SO₃I₂Cl (P1̄)
functional: HSE06+D3
volume: 23 Å³ per atom

InGa2P2As (P3m1)
functional: DFT (r2SCAN)
calculated smallest direct gap: 1.004 eV

SrAg₂Si₂ (I4/mmm)
functional: DFT (r2SCAN)
density: 5.91 g/cm³
energy above competing phases: 11 meV/atom
cohesive energy: 3.68 eV/atom
states at Fermi level: 0.28 per eV per atom
experimental value: density = 5.94 g/cm³ (ThCr2Si2 type, X-ray density, X-ray diffraction)

Zr₂HfC₃ (P3̄m1), lattice parameters set to Zr₂TiC₃ values
functional: DFT (r2SCAN)
remark: doubtful
Drude plasma energy (in the basal plane): 3.342 eV

TiRhAs (Pnma)
functional: DFT (r2SCAN)
volume: 15 Å³ per atom
experimental value: volume = 14.88 Å³/atom (diffraction)

La2TeI2 (R-3m)
functional: vdW-DF3-opt2
density: 5.79 g/cm³
energy above competing phases: 3 meV/atom
states at Fermi level: 0.55 per eV per atom

Nb₂Te (P4/nmm)
functional: DFT (r2SCAN)
phonon-limited resistivity at 300 K along the best direction: 132.34 μΩ cm

CaNiPI (R3m)
functional: DFT (PBE)
magnetic moment: 0.1 μB per atom

LiGaGe(112̄0) surface (P6₃mc), film 4.2 angstroms in thickness
functional: SCAN
surface ionization energy: 3.7 eV

Na₂Tl₅Bi (I4/mmm)
functional: DFT (r2SCAN)
magnetic moment: 0.0 μB per atom

RbAuF₄ (I4/mcm)
functional: r2SCAN+rVV10
density: 5.45 g/cm³
cohesive energy: 3.33 eV/atom
experimental value: density = 5.25 g/cm³ (KBrF4 type, powder, X-ray density)

ZB GaAs, +2.4% [110] uniaxial strain
functional: HSE06@PBE
calculated smallest direct gap: 1.029 eV
experimental value: unstrained GaAs (cubic, F-43m): band gap = 1.42 eV (direct)

La₂CuSnO₆ (P2₁/c)
functional: DFT (r2SCAN)
calculated least direct gap: 0.93 eV

C16 Zr₂Ni, lattice parameters set to Zr₂Si values
functional: DFT (r2SCAN)
resistivity times mean free path, ρλ (along c): 18.20 10⁻¹⁶ Ω m²

MoTaW₂ (P4/mmm)
functional: DFT (PBEsol)
volume: 16 Å³ per atom

Ca₂ThS₃ (C2/m)
functional: DFT (r2SCAN)
width of the hyperbolic range of photon energy: 0.00 eV
chroma C*: 25
lightness L*: 41
redness a*: 20
yellowness b*: -15
least plasma energy over polarisations: 3.13 eV